Computed values

Task: estimate the DFT (r2SCAN) result for Ca2LaTaN4 (Pmn21).
Answer: cell volume per atom 17.6 Å³ per atom

Task: estimate the r²SCAN+rVV10 result for MnSAt (Pmmn).
Answer: cell volume per atom 27.0 Å³ per atom

Task: estimate the r²SCAN+D3(BJ) result for ordered ZrS₀.₅SeTe₀.₅ (Pm, No. 6) (+2.4% uniaxial strain along [001]).
Answer: cell volume per atom 27.1 Å³ per atom

Q: What does SevenNet-l3i5+D3(BJ) (machine-learned potential) give for Bi₂SbGaS₆ (R3m, No. 160) (at 6 GPa)?
A: The cell volume per atom is 20.7 Å³ per atom.

Task: estimate the r²SCAN+rVV10 result for CsCuS4 (P-1).
Answer: cell volume per atom 25.9 Å³ per atom
When CsCuS4 (P212121) is measured, the volume is 25.62 Å³/atom (diffraction).

Task: estimate the DFT-PBEsol result for HfOSe (P4/nmm, No. 129).
Answer: cell volume per atom 14.3 Å³ per atom

Task: estimate the DFT (r2SCAN) result for Ti₂Se (P4/nmm, No. 129).
Answer: cell volume per atom 19.0 Å³ per atom
Measurements on Ti2Se (Pnnm) find a volume of 16.46 Å³/atom (diffraction).

Q: What does r²SCAN+SOC give for In₂GaNaCl₆ (R3̄, No. 148)?
A: The cell volume per atom is 26.0 Å³ per atom.

Task: estimate the rigid-ion Morse (force field) result for Li2BaSiO4 (I-42m) (-2% biaxial strain in the (100) plane).
Answer: cell volume per atom 12.1 Å³ per atom
Experiment gives unstrained Li2BaSiO4 (P63cm) a volume of 12.55 Å³/atom (298 K, diffraction).

Q: What does r²SCAN-L give for Sc3LiAl2 (P4/mmm)?
A: The cell volume per atom is 19.6 Å³ per atom.

Q: What does PET-OMat-S (machine-learned potential) give for CoLa₂Si₂ (C2/m, No. 12)?
A: The cell volume per atom is 22.2 Å³ per atom.

Task: estimate the DFT (r2SCAN) result for ZrNiCuTe₃ (C2/m, No. 12).
Answer: cell volume per atom 24.8 Å³ per atom

Task: estimate the r²SCAN+rVV10 result for NbKCs₂Br₆ (C2/m, No. 12).
Answer: cell volume per atom 36.5 Å³ per atom

Q: What does DFT (r2SCAN) give for YV5Co3 (Pmm2)?
A: The cell volume per atom is 14.2 Å³ per atom.

Task: estimate the DFT (LDA) result for AuMgCu2 (P4/mmm).
Answer: cell volume per atom 13.7 Å³ per atom

Task: estimate the DFT (r2SCAN) result for MnPd3Cu4 (Immm).
Answer: cell volume per atom 13.2 Å³ per atom

Q: What does DFT (r2SCAN) give for Ni4Ag2Si7 (C2/m)?
A: The cell volume per atom is 13.8 Å³ per atom.

Task: estimate the DFT (r2SCAN) result for rocksalt HgSe (Fm3̄m, No. 225).
Answer: cell volume per atom 23.6 Å³ per atom
Experimentally, HgSe (F-43m) has a volume of 28.15 Å³/atom (diffraction).

Q: What does DFT (r2SCAN) give for Au₂IrLa₈C (P1̄, No. 2)?
A: The cell volume per atom is 30.6 Å³ per atom.

Q: What does DFT (r2SCAN) give for Ru₂VCa (P4/mmm, No. 123)?
A: The cell volume per atom is 16.2 Å³ per atom.

Task: estimate the DFT (r2SCAN) result for BaGd7Sc7HfO16 (Cm).
Answer: cell volume per atom 17.9 Å³ per atom

Q: What does DFT-PBEsol give for HgBa₂As₂ (Cmc2₁, No. 36) (-2.4% biaxial strain in the (001) plane)?
A: The cell volume per atom is 30.7 Å³ per atom.

Task: estimate the r²SCAN+rVV10 result for Zr₂Te₃ (C2/m, No. 12).
Answer: cell volume per atom 28.1 Å³ per atom

Task: estimate the AM05 result for CaC₂ (I4/mmm, No. 139) (+4.5% biaxial strain in the (001) plane).
Answer: cell volume per atom 17.0 Å³ per atom
Experiment gives unstrained CaC2 (P-1) a volume of 16.32 Å³/atom (diffraction).

Task: estimate the optB88-vdW result for Ni₁₃Nd₃B₂ (P6/mmm, No. 191).
Answer: cell volume per atom 13.3 Å³ per atom
Experiment gives it a volume of 13.14 Å³/atom (diffraction).

Task: estimate the DFT-PBEsol result for NbRb₂SeCl₅ (I4mm, No. 107).
Answer: cell volume per atom 28.2 Å³ per atom

Task: estimate the DFT (r2SCAN) result for Cu₄Ge₁₁Te₁₃ (Cm, No. 8).
Answer: cell volume per atom 26.1 Å³ per atom

Task: estimate the LAK result for ZnAg₂Au (I4̄m2, No. 119).
Answer: cell volume per atom 18.1 Å³ per atom

Q: What does DFT-PBEsol give for MnCd₂S₃ (P6₃mc, No. 186) (remark: not the ground state)?
A: The cell volume per atom is 23.5 Å³ per atom.

Q: What does DFT-PBEsol give for Pd₃K₂Te₄ (Fmmm, No. 69)?
A: The cell volume per atom is 28.9 Å³ per atom.

Q: What does DFT (r2SCAN) give for Pb₂CdBeAs₄ (I4̄2m, No. 121)?
A: The cell volume per atom is 26.5 Å³ per atom.

Task: estimate the hybrid DFT (HSE06) result for Cr3WSi8 (C222).
Answer: cell volume per atom 11.9 Å³ per atom